Calculated properties

| Crystal | Space group | System | Method | Remark | top zone-centre optical mode [cm-1] | measured |
|---|---|---|---|---|---|---|
| YGaN₂ | I-42d | - | PET-OMAD-S (machine-learned potential) | without LO-TO splitting | 632 | - |
| rock-salt potassium iodide | - | lattice parameters set to RbI values | GGA-PBEsol | without LO-TO splitting | 71 | KI (Fm-3m): highest zone-centre phonon = 101 cm⁻¹ (film, far-infrared transmission) |
| CaZnC₂O₆ | R-3 | - | PET-OMAD-S (machine-learned potential) | without LO-TO splitting | 1398 | - |
| breithauptite (nickel monoantimonide) | P6₃/mmc | -1.5% uniaxial deformation along [0001] | GGA-PBEsol | without LO-TO splitting | 283 | - |
| NbRuSi₂ | I-4m2 | - | PET-OMat-S (machine-learned potential) | without LO-TO splitting | 366 | - |
| rock-salt calcium monoselenide | - | - | GGA-PBE | without LO-TO splitting | 169 | highest zone-centre phonon = 168 cm⁻¹ (single crystal, infrared reflection) |
| Ca₂BN₂(N₃) | R-3m | - | r²SCAN | without LO-TO splitting | 2203 | - |
| Ru₃Cu | P-6m2 | - | r²SCAN | without LO-TO splitting | 280 | - |
| Nd₂CuS₄ | I4/mmm | - | SevenNet-0 (machine-learned potential) | without LO-TO splitting | 433 | - |
| Ru2IrNi | P-6m2 | - | GGA-PBEsol | without LO-TO splitting | 264 | - |
| orthorhombic ferrous disulfide | - | at 10 gigapascals | GGA-PBEsol | without LO-TO splitting | 517 | FeS2 (Pnnm) at ambient pressure: highest zone-centre phonon = 455 cm⁻¹ (Raman scattering) |
| rock-salt titanium(III) nitride | Fm-3m | +0.8% uniaxial deformation along [111] | MEAM (force field) | without LO-TO splitting | 542 | - |
| InAl(BO₃)₂ | R-3 | - | HSE | without LO-TO splitting | 1277 | - |
| half-Heusler TiPdSn | F-43m | - | GGA-PBEsol | without LO-TO splitting | 221 | - |
| hafnium silicon selenide | P4/nmm | - | PET-OMAD-S (machine-learned potential) | without LO-TO splitting | 332 | - |
| InGaAl₂N₄ | P-42m | - | GGA-PBEsol | without LO-TO splitting | 667 | - |
| LaOCl | P4/nmm | at 1.5 GPa | GGA-PBEsol | without LO-TO splitting | 466 | - |
| In2AlAs3 | P3m1 | - | GGA-PBEsol | without LO-TO splitting | 349 | - |
| hafnium zirconate | P-4m2 | -1% uniaxial deformation along [001] | GGA-PBEsol | without LO-TO splitting | 665 | - |
| TiIrAl | I4mm | - | MACE-MPA-0 (machine-learned potential) | without LO-TO splitting | 323 | - |
| SrCa₃Zr₄O₁₂ | P4₂mc | - | GGA-PBEsol | without LO-TO splitting | 773 | - |
| Mo₃Ag | Cmmm | - | r²SCAN | without LO-TO splitting | 251 | - |
| NaIn | Fd-3m | +2.4% biaxial strain in the (001) plane, other dimensions held | r²SCAN | without LO-TO splitting | 165 | - |
| TiHfCN | P4/mmm | (001) plane strained biaxially by +2.25%, remaining dimensions unchanged | MACE-MPA-0 (machine-learned potential) | without LO-TO splitting | 537 | - |